Crystal, Symmetry, Case, Method, Volume [Å³/atom], experimental value
Th2Si, "I4/mcm, No. 140", -, r²SCAN, 27.3, -
LiNbWO6, "R3, No. 146", -, HSE, 11.7, LiNbWO6 (P-421m): volume = 11.29 Å³/atom (diffraction)
Co2NbGe, "Fm-3m, No. 225", -, r²SCAN, 13.1, -
CdSnO3, R3c, -, r²SCAN, 12.4, -
Zr2NCl2, "P-3m1, No. 164", -, r²SCAN, 18.6, -
GaBP2, "P3m1, No. 156", -, GGA-PBEsol, 15.5, -
TaMo2Pt, "P42/mmc, No. 131", -, r²SCAN, 16.1, -
IBr2Cl, "P21/m, No. 11", -, rev-vdW-DF2, 32.4, -
GaInBP3, P3m1, -, PET-OMAD-S (machine-learned potential), 18.7, -
T2-MgAl2C2, "P-3m1, No. 164", -, SevenNet-l3i5 (machine-learned potential), 11.6, "volume = 11.49 Å³/atom (298 K, diffraction)"
TiTaTc, I4mm, -, r²SCAN, 16.0, -
Ac4Cu3TeO12, "P-1, No. 2", -, r²SCAN, 13.2, -
LiPbF3, "Pnma, No. 62", -, r2SCAN+rVV10, 11.8, -
Na2HgTl3Bi2, Cmmm, -, r²SCAN, 28.3, -
Na2GeBr4, "Cmmm, No. 65", -, r2SCAN+rVV10, 28.4, -
Li5Al6H4, "R-3m, No. 166", -, r2SCAN+rVV10, 11.8, -
TbBiTe3, "R3m, No. 160", -, r2SCAN+rVV10, 34.6, -
AlN, -, "biaxial ε∥ = +3%, (0001) plane", PET-OMAD-S (machine-learned potential), 10.9, unstrained AlN (P63mc): volume = 10.43 Å³/atom (diffraction)
Cs2CuInBr6, "R-3m, No. 166", -, r2SCAN+rVV10, 31.4, -
2H-MoTe2, P63/mmc, -, vdW-DF3-opt2, 25.2, volume = 24.96 Å³/atom (diffraction)
Li3Pd, Fm-3m, -, r²SCAN, 14.5, volume = 14.80 Å³/atom (diffraction)
FeSbAs, "Pmn21, No. 31", -, r²SCAN, 18.5, -
KFeGeO4, "P63, No. 173", -, r²SCAN, 16.4, -
Ti2CGe MAX phase, -, uniaxially strained by +0.75% along [0001], MACE-MPA-0 (machine-learned potential), 13.4, -
LiAgF6, "R-3, No. 148", -, r²SCAN, 11.9, -
Bi2FeAlO6, "R3, No. 146", -, r2SCAN+U, 11.9, -
MgFeOF3, Cc, -, r2SCAN+U, 11.1, -
LiF, -, "biaxial ε∥ = -0.5%, (111) plane", SCAN, 8.0, unstrained LiF (Fm-3m): volume = 8.17 Å³/atom (diffraction)
Li2CdSnS4, "Pmn21, No. 31", -, HSEsol, 22.2, "volume = 22.48 Å³/atom (296 K, diffraction)"
Rb2PdO2, "Immm, No. 71", -, r²SCAN, 17.9, -
NaHSe, "R3m, No. 160", -, GGA-PBE, 20.1, -
fcc Ca, -, -, GGA-PBEsol, 40.6, volume = 43.34 Å³/atom (diffraction)